Calculated properties

triclinic LiCl₂ (lithium chloride) (P-1, #2) | HSE06 | calculated min. direct gap: 4.38 eV | calculated band gap including spin-orbit coupling: 4.15 eV
monoclinic FrAt₂ (C2/m, #12) | HSE06 | calculated min. direct gap: 1.43 eV | calculated band gap including spin-orbit coupling: 1.14 eV | calculated direct band gap with SOC: 1.14 eV
RbLiSnAs2 (C2/m) | HSE06 | calculated min. direct gap: 0.66 eV | calculated band gap including spin-orbit coupling: 0.60 eV | calculated direct band gap with SOC: 0.60 eV
BaSr4Tl5 (P4/mmm) | r²SCAN | calculated min. direct gap: 0.35 eV | calculated band gap including spin-orbit coupling: 0.20 eV
tetragonal Rb₂PdSe₁₆ (rubidium palladium selenide) (P-4b2, #117) | HSE06 | calculated min. direct gap: 1.76 eV | calculated band gap including spin-orbit coupling: 1.59 eV
tetragonal LiCuBr₂ (lithium copper bromide) (I-42d, #122) | HSE06 | calculated min. direct gap: 3.49 eV | calculated band gap including spin-orbit coupling: 3.47 eV
TlCaVS4 (P21/m) | HSE06 | calculated min. direct gap: 2.31 eV | calculated band gap including spin-orbit coupling: 2.27 eV | calculated direct band gap with SOC: 2.31 eV
marcasite-type ruthenium diantimonide (Pnnm, #58), r2SCAN-optimized structure | PBE0 | calculated min. direct gap: 1.52 eV [measured: smallest direct gap 0.79 eV (orthorhombic marcasite-type, single crystal, along c, infrared reflectivity)]
monoclinic C₁₁H₁₆N₄O₅ (P2₁, #4) | HSE06 | calculated min. direct gap: 5.40 eV | calculated band gap including spin-orbit coupling: 5.20 eV
monoclinic BePd₂S₃ (beryllium palladium sulfide) (C2/m, #12) | HSE06 | calculated min. direct gap: 1.72 eV
orthorhombic Y₂Te₃O₁₂ (Pbcn, #60) | HSE06 | calculated min. direct gap: 5.04 eV | calculated band gap including spin-orbit coupling: 5.04 eV | calculated density: 3.52 g/cm^3 | energy relative to the most stable decomposition products: 90 meV per atom
rhombohedral KCo₂CrCl₈ (potassium cobalt chromium chloride) (R-3, #148) | HSE06 | calculated min. direct gap: 3.02 eV